QSGW gives lithium platinate (C2/m) a computed energy gap of 4.66 eV. Measurements on it find a band gap of 2.3 eV (UV-visible reflectance).
r2SCAN meta-GGA gives GaPtLa4 (P21/m) a distance between the nearest lanthanum and platinum atoms of 2.90 Å and a distance between the nearest lanthanum and gallium atoms of 3.12 Å.
r2SCAN meta-GGA predicts that Li3SrOsN3 (R-3) has a maximum local spin magnetic moment μ_spin within a sphere of 0.37 Bohr magnetons.
r2SCAN with HSE06 band edges gives Sb on O's site in LaZnSbO (P4/nmm) (in the growth that favours it most) a formation energy (EF = Eg/2) of 4.77 eV.
r2SCAN+rVV10 with HSE06 band edges gives CsBr(110) (Pm-3m)/BaCeO3(001) (Pnma) a VBO (CsBr − BaCeO3) of -0.800 eV and a CBO (CsBr − BaCeO3) of 0.867 eV.
r2SCAN meta-GGA predicts that hilgenstockite (tetracalcium phosphate) has a shear modulus of 44.9 GPa, a Young's modulus of elasticity of 115 GPa, a Poisson coefficient of 0.28, a density ρ of 3.09 g/cm³, a bulk modulus B of 84.3 GPa and a universal elastic anisotropy index of 0.11. Experiment gives it a density of 3.05 g/cm³ (monoclinic).
r2SCAN+U+rVV10 predicts that V3ICl7 (P3m1) has a net magnetic moment μ of 0.00 μB per atom.
r2SCAN meta-GGA gives In2La2Ca (P4/mbm) a net magnetic moment μ of 0.21 μB per atom.